Simulation summary

BrClK$_{2}$O$_{6}$ (R3m) by DFT (PBEsol) => transverse speed of sound in a polycrystal 2.033 km/s, elastic Debye temperature 263.1 K
F$_{2}$LiNa (P-4m2) by r2SCAN+rVV10 => static permittivity 3.8
marcasite-type As$_{2}$Ru (Pnnm), +2% equibiaxial strain in (001) by DFT (PBEsol) => lowest optical phonon at the zone centre (negative if imaginary) 124.9 cm⁻¹, mean lattice thermal conductivity at 300 K 25.09 W/(m K), mean lattice thermal conductivity at 300 K with a single isotope of each element 26.55 W/(m K); vs lab value: unstrained As2Ru (Pnnm): thermal conductivity = 16 W/(m K) (polycrystal, 295 K, laser flash)
1T-SSeTi, sheet, 2-layer stack by rVV10 => cleavage energy 0.45 J/m2
BaCaGe$_{4}$ (P6/mmm) by DFT (PBEsol) => energy of formation -0.48 eV/atom
Cd$_{3}$LiRbS$_{4}$ (P3m1) by DFT (r2SCAN) => density 4.13 g/cm³, cohesive energy 2.95 eV/atom
AsCeNZn (R-3m) by DFT (r2SCAN) => net moment 0.00 μB/atom
3R-CuGaO$_{2}$, -1% equibiaxial strain in (0001) by DFT (PBEsol) => lowest optical phonon at the zone centre (negative if imaginary) 126.8 cm⁻¹, mean lattice thermal conductivity at 300 K 30.72 W/(m K), lattice thermal conductivity across the c axis at 300 K 23.30 W/(m K), mean lattice thermal conductivity at 300 K with a single isotope of each element 31.31 W/(m K)
Ca6Ni2Sn (Immm) by DFT (r2SCAN) => density 3.14 g/cm³, cohesive energy 3.03 eV/atom, states at Fermi level 0.46 per eV per atom
BaHgS$_{2}$ (Pmc2$_{1}$) by r2SCAN+rVV10 => net moment 0.00 μB/atom
Cl$_{2}$N$_{2}$TiZr (P2$_{1}$/m) by r2SCAN+rVV10 => density 3.62 g/cm³, energy above competing phases 44 meV/atom, cohesive energy 5.84 eV/atom
Ba2PdAu (Pmmn) by DFT (r2SCAN) => energy of formation -0.69 eV/atom
HfS$_{4}$Sn (P-4m2) by MACE-MPA-0 (machine-learned potential) => volume 22.1 Å³/atom
K3NbO8 (I-42m), on the lattice of Rb3NbO8 by vdW-DF-cx => calculated band gap 2.69 eV
Co$_{7}$Zn (Fm-3m) by DFT (r2SCAN) => energy of formation 0.05 eV/atom
BiPdYb (F-43m) by r2SCAN+rVV10 => volume 24.6 Å³/atom
AlAs, external pressure of 4 GPa by HSE06@PBE => calculated band gap 2.02 eV; vs lab value: AlAs (F-43m) at ambient pressure: band gap = 2.16 eV (298 K)
CdSSe$_{2}$Zn$_{2}$ (I-4m2) by DFT (PBEsol) => density 5.198 g/cm³, mean distance to the nearest neighbour 2.428 Å, lattice constant a 4.006 Å, lattice constant c 17.25 Å, mean distance from the Cd site to its 4 nearest neighbours 2.609 Å
N$_{2}$NbV (P-6m2) by DFT (r2SCAN) => energy of formation -1.22 eV/atom
CaLi$_{2}$Na$_{2}$P$_{2}$ (R-3m) by DFT (r2SCAN) => volume 19.5 Å³/atom
AlBW MAB phase by DFT (PBEsol) => density 10.68 g/cm³, states at Fermi level 0.20 per eV per atom
MgP$_{2}$Zn$_{2}$ (R3m) by DFT (r2SCAN) => volume 19.3 Å³/atom
CNV$_{2}$ (P-6m2) by PET-OMat-S (machine-learned potential) => volume 10.4 Å³/atom
HgLi$_{9}$ (R-3m), wavelength: 555, thickness: 10 by DFT (PBEsol) => yellowness b* 9, chroma C* 10, share of sunlight that a flat surface absorbs 12 %, transmittance of daylight through a film 10 nm thick 70 %, width of the hyperbolic range of photon energy 0.00 eV, contrast of the reflectance between polarisations at 555 nm 2 points
CaCr2Te4 (Fd-3m) by DFT (r2SCAN) => density 5.02 g/cm³, energy above competing phases 146 meV/atom, cohesive energy 3.32 eV/atom
As$_{3}$IrTh$_{4}$ (P4/nmm) by DFT (r2SCAN) => energy of formation -1.42 eV/atom
As$_{2}$In$_{6}$PSb$_{3}$ (P31m) by SevenNet-l3i5 (machine-learned potential) => elastic constant C44 15.27 GPa
NaCl-type SrTe, -2.4% axial strain in the [001] direction by DFT (PBE) => lowest optical phonon at the zone centre (negative if imaginary) 106.5 cm⁻¹, mean electronic relative permittivity 6.003, long-wavelength refractive index (mean over directions) 2.450, birefringence (extraordinary less ordinary index) 0.018; vs lab value: unstrained SrTe (Fm-3m): refractive index = 2.408 (at 589 nm)
Zn2(OH)4·5H2O (P1) by r2SCAN+rVV10 => net moment 0.00 μB/atom
GaP by DFT (LDA) => volume 20.1 Å³/atom; vs lab value: volume = 20.24 Å³/atom (diffraction)
Cu$_{4}$PdY (F-43m) by anisotropic Eliashberg theory in PBEsol => superconducting temperature by anisotropic Eliashberg theory 0.0 K
Al$_{2}$InN$_{4}$Sc (R-3m) by PET-MAD-S 1.6 (machine-learned potential) => bulk modulus 226 GPa